antifluorite Li2Te (Fm-3m, no. 225), +2.4% axial strain in the [111] direction by PBEsol -> electron effective mass m* 0.35 m₀
NaCl-type HgPo by r²SCAN+rVV10 -> average volume per atom 29.8 Å^3/atom; vs experimental value: volume 30.52 Å³/atom (diffraction)